At the r²SCAN level, RuScZr (No. 12) shows a convex hull distance ΔE_hull of 92 meV/atom, an E_coh of 5.75 eV/atom, a DOS(EF) of 1.04 per eV per atom, a Sommerfeld constant without mass enhancement of 7.35 mJ/(mol K²) and a ρ of 6.52 g/cc.

At the r²SCAN level, Hf3Ni20B6 (Fm-3m) shows a CV at 50 K of 102 J/(mol K), a CV at 100 K of 313 J/(mol K), a CV at 200 K of 536 J/(mol K), a CV at 298 K of 621 J/(mol K), a CV at 600 K of 696 J/(mol K) and a CV at 1000 K of 713 J/(mol K).

At the r²SCAN level, IrV₈ (No. 139) shows a convex hull distance ΔE_hull of 20 meV/atom, an E_coh of 5.20 eV/atom, a DOS(EF) of 1.08 per eV per atom, a Sommerfeld constant without mass enhancement of 22.86 mJ/(mol K²), a ρ of 8.36 g/cc and a formation enthalpy with spin-orbit coupling of -0.258 eV/atom.

At the PBEsol+DMFT level, N₃TaVZr (No. 143) (in the unit cell of TaNbVN₃) shows a Sommerfeld constant of 4.608 mJ/(mol K²).

According to r2SCAN, harmonic, spinel AgIn₅S₈ (element: Ag, at: L) has an ω_upper/ω_lower of the lowest phonon gap (r2SCAN, 1 if none) of 1.07, a ZPVE (r²SCAN) of 34.5 meV/atom, a r2SCAN phonon entropy Sph(298 K) of 465 J/(mol K), a DFT-r2SCAN frequency ω_min of the softest mode at the high-symmetry point L (imaginary values written as negative) of 34 cm-1, a centroid of the Ag-projected phonon DOS calculated with r2SCAN of 82 cm-1 and a silver mean force constant ⟨F⟩ calculated with r2SCAN of 57 N/m.

According to PBEsol+DMFT, As₂Co₂Zr (No. 139) has a Sommerfeld constant of 32.665 mJ/(mol K²).

According to r2SCAN+rVV10, La₅RhSb₂ (No. 62) has a convex hull distance ΔE_hull of 0.0 meV/atom, an E_coh of 5.11 eV/atom, a DOS(EF) of 0.79 per eV per atom, a Sommerfeld constant without mass enhancement of 14.96 mJ/(mol K²), a ρ of 7.00 g/cc and a formation enthalpy with spin-orbit coupling of -1.040 eV/atom.

At the PBEsol+DMFT level, CsCl-type FeV shows a Sommerfeld constant of 25.06 mJ/(mol K²).

At the r²SCAN level, Y17Al12 (I-43m) shows a convex hull distance ΔE_hull of 98 meV/atom, an E_coh of 4.21 eV/atom, a DOS(EF) of 0.52 per eV per atom, a Sommerfeld constant without mass enhancement of 36.0 mJ/(mol K²) and a ρ of 4.30 g/cc.

According to r²SCAN, AlCu₂La (No. 194) has a convex hull distance ΔE_hull of 8 meV/atom, an E_coh of 4.17 eV/atom, a DOS(EF) of 0.70 per eV per atom, a Sommerfeld constant without mass enhancement of 6.64 mJ/(mol K²) and a ρ of 6.12 g/cc.

According to PBEsol+DMFT, BaPt2Ni (R-3m) has a Sommerfeld constant of 9.156 mJ/(mol K²).

According to r²SCAN, La2YInC (P4/mmm) has a convex hull distance ΔE_hull of 39 meV/atom, an E_coh of 4.90 eV/atom, a DOS(EF) of 0.35 per eV per atom, a Sommerfeld constant without mass enhancement of 4.10 mJ/(mol K²) and a ρ of 5.98 g/cc.

According to r²SCAN, NdTl (Pm-3m) has a CV at 50 K of 34.6 J/(mol K), a CV at 100 K of 45.0 J/(mol K), a CV at 200 K of 48.6 J/(mol K), a CV at 298 K of 49.2 J/(mol K), a CV at 600 K of 49.8 J/(mol K) and a CV at 1000 K of 49.8 J/(mol K).

According to PBEsol+DMFT, hexagonal Co₃N has a Sommerfeld constant of 41.40 mJ/(mol K²).

At the r2SCAN+U level, MnO₃Sm (No. 62) shows a CV at 50 K of 14.0 J/(mol K), a CV at 100 K of 39.5 J/(mol K), a CV at 200 K of 79.5 J/(mol K), a CV at 298 K of 99.0 J/(mol K), a CV at 600 K of 117.0 J/(mol K) and a CV at 1000 K of 122.0 J/(mol K).

According to r²SCAN, InMg₂N₄Sb (No. 31) has an entropy of lattice vibrations at 50 K of 8.0 J/(mol K), an entropy of lattice vibrations at 100 K of 32.0 J/(mol K), an entropy of lattice vibrations at 200 K of 88.0 J/(mol K), an entropy of lattice vibrations at 298 K of 140.0 J/(mol K), an entropy of lattice vibrations at 600 K of 256.8 J/(mol K) and an entropy of lattice vibrations at 1000 K of 352.8 J/(mol K).

At the r²SCAN level, Al₃Ge₂Nb₃Ni (No. 189) shows a convex hull distance ΔE_hull of 86 meV/atom, an E_coh of 5.17 eV/atom, a DOS(EF) of 0.26 per eV per atom, a Sommerfeld constant without mass enhancement of 5.58 mJ/(mol K²) and a ρ of 6.86 g/cc.

According to PBEsol+DMFT, C₃Hf₃NV (No. 8) (in the unit cell of Ti₃VC₃N) has a Sommerfeld constant of 4.176 mJ/(mol K²).

According to r²SCAN, LaMgSc₂ (No. 71) has a convex hull distance ΔE_hull of 97 meV/atom, an E_coh of 3.39 eV/atom, a DOS(EF) of 0.88 per eV per atom, a Sommerfeld constant without mass enhancement of 8.32 mJ/(mol K²) and a ρ of 3.81 g/cc.

According to r²SCAN, 3C-CSi has a V(300 K) of 10.43 Å3/atom, a crystal density (300 K) of 3.19 g/cc, a B_static of 227 GPa, a bulk modulus at 0 K of 222 GPa, a bulk modulus at 300 K of 221 GPa and a heat capacity at constant pressure (T = 300 K) of 26.8 J/(mol K). In experiments on CSi (F-43m), the volume is 10.35 Å³/atom (diffraction), the density is 3.22 g/cm³ (β, X-ray density), the bulk modulus is 227 GPa (3C, Raman) and the heat capacity is 26.6 J/(mol K) (3C, polycrystal, 298 K, CVD, commercial PureSiC grade).

At the r²SCAN level, EuAuIn2 (Cmcm) shows a convex hull distance ΔE_hull of 0.0 meV/atom, an E_coh of 3.25 eV/atom, a DOS(EF) of 0.47 per eV per atom, a Sommerfeld constant without mass enhancement of 4.44 mJ/(mol K²), a ρ of 9.81 g/cc and a formation enthalpy with spin-orbit coupling of -0.672 eV/atom.

According to PBEsol+DMFT at 600 K with a fixed double counting, CoTaTe₂ (No. 14) has a minimum of the magnetic-ion character at the VBM and at the CBM (DMFT, 0 if gapless or if the gap is set by a wide band) of 0.00 % and an electronic heat capacity coefficient by DMFT of 7.32 mJ/(mol K²).

According to r²SCAN, CaY2Pt2 (P4/mbm) has a convex hull distance ΔE_hull of 40 meV/atom, an E_coh of 5.39 eV/atom, a DOS(EF) of 0.79 per eV per atom, a Sommerfeld constant without mass enhancement of 9.35 mJ/(mol K²), a ρ of 8.46 g/cc and a formation enthalpy with spin-orbit coupling of -1.030 eV/atom.

At the r²SCAN level, CrPd₅Zn₂ (No. 55) shows a convex hull distance ΔE_hull of 54 meV/atom, an E_coh of 3.71 eV/atom, a DOS(EF) of 0.46 per eV per atom, a Sommerfeld constant without mass enhancement of 8.64 mJ/(mol K²) and a ρ of 10.23 g/cc.